Simulation summary

We ran PBE on B2AlN3 (I-4m2) and found that its calculated band gap E_g is 3.2 eV.

When a sheet of TiSSe (P63mc) (3 layers) is calculated with PBE+D3(BJ), the cleavage energy E_cl is 0.5 J m-2.

We ran Boltzmann equation in PET-MAD (on a structure that the potential relaxed and DFT didn't) on LiScO2 (#141) (temperature: 300) and found that its direction-averaged lattice thermal conductivity at room temperature from the phonon BTE with a machine-learning interatomic potential is 6.60 W/m·K, its lattice thermal conductivity along the most conductive direction at room temperature from the Boltzmann transport equation with a machine-learned potential is 7.20 W/m·K, its smallest eigenvalue of κ_lat (ML potential, phonon BTE, T = 300 K) is 5.30 W/m·K, its ratio of largest to smallest principal lattice thermal conductivity at room temperature from the phonon Boltzmann equation with a machine-learnt potential is 1.35, its average lattice thermal conductivity without isotope scattering at room temperature from the Boltzmann transport equation with a machine-learned interatomic potential is 6.60 W/m·K and its mean relative phonon linewidth at room temperature (BTE, machine-learning potential) is 6.6 %.

We ran HSE06 on Cr2V3Se6 (R3) and found that its calculated minimum direct band gap is 0.64 eV.

We ran r²SCAN on NiOs2Ir2 (#139) and found that its E_f is 0.1 eV atom⁻¹.

We ran r²SCAN on SrOsNbO6 (#149) and found that its V/N is 14 A^3/atom.

We ran r2SCAN+rVV10 on Tl2CdSe2 (#122) and found that its magnetization M is 0.0 μB/atom.

We ran r²SCAN on U2RhC2 (#139) and found that its ρ is 13.17 g/cc, its formation energy with respect to competing phases is -7 meV atom⁻¹, its E_coh is 6.75 eV atom⁻¹ and its DOS(E_F) is 0.71 per eV per atom.

When LiNiN (#14) is calculated with a learned potential, on slabs that it relaxed and DFT didn't, the weighted surface energy ⟨γ⟩ from the Wulff construction (slabs optimised with an ML potential, not with DFT) is 1.23 J m-2, the area fraction of the dominant facet family in the Wulff shape (MLIP-relaxed slabs, no DFT relaxation) is 19 %, the equilibrium crystal shape (ECS) flatness (slabs relaxed by ML potential, not DFT) is 1.24, the Wulff shape elongation (MLIP-relaxed slabs, no DFT relaxation) is 1.06 and the ECS sphericity from MLFF-relaxed slabs without DFT relaxation is 0.94.

We ran r²SCAN on B2 IrAl (-1% biaxial strain parallel to (001)) and found that its softest optical mode frequency at q = 0 (negative if unstable) is 298.3 cm-1.

When Ti3AlO (Pm-3m) is calculated with r²SCAN, the ρ is 4.47 g/cc, the formation energy with respect to competing phases is 85 meV atom⁻¹, the E_coh is 5.40 eV atom⁻¹ and the DOS(E_F) is 0.99 per eV per atom.

We ran GFN1-xTB (tight binding) on α-Sn (under uniaxial strain of -2% in the [111] direction) and found that its energy relative to the unstrained structure is 3.228 meV atom⁻¹ and its σ (uniaxial, tension positive) is -1.352 GPa.

We ran PBEsol on HfSiC2 (R3m) (remark: doubtful) and found that its mean electronic dielectric constant ε_∞ is 12.20 and its orientationally averaged refractive index in the long-wavelength limit is 3.493.

When MnTiI4 (#10) is calculated with r2SCAN+U+rVV10, the calculated band gap E_g is 1.9 eV.

Experiment gives unstrained SrSe (Fm-3m) a smallest direct gap of 4.47 eV (single crystal, optical spectra). When NaCl-type SrSe (under uniaxial strain of +0.75% in the [001] direction) is calculated with HSE06, the calculated E_g^dir is 3.677 eV.

When AgFeBr4 (I-4) is calculated with r2SCAN+rVV10, the maximum atomic magnetic moment μ_max is 3.75 Bohr magnetons, the magnetisation μ_0M is 0.00 T and the energy gain of the FM state over the most stable alternative spin configuration is -12 meV per magnetic atom.

We ran r2SCAN+rVV10 on LuHCl (#129) and found that its E_f is -1.3 eV atom⁻¹.

We ran r2SCAN+rVV10 on KLi2CuCl4 (I-42m) and found that its magnetization M is 0.0 μB/atom.

When NaN3 (R-3m) is calculated with PBEsol, the V/N is 15 A^3/atom.

When WCo2Ag (P4/mmm) (on the lattice of TaCo2Ag) is calculated with PBEsol, the avg. NN distance r_NN is 2.593 Å and the average distance from the W site to its 12 nearest neighbors is 2.661 Å.

We ran HSE06 on zincblende Si0.5Ge0.5 (#216) (-0.5% biaxial strain parallel to (001)) and found that its calculated E_g^dir is 2.687 eV.

When B2AsSb (#115) (+2.4% biaxial strain parallel to (001)) is calculated with HSE06@PBE, the calculated band gap E_g is 1.0 eV.

As measured, unstrained InP (F-43m) has an electron mass of 0.077 m_e (at Γ). When zinc-blende InP (F-43m) (-1% biaxial strain in the (111) plane) is calculated with LDA, the m_e* is 0.05 m₀.

We ran r2SCAN+U on BaMnO2Cl (Cmcm) and found that its ρ is 4.17 g/cc.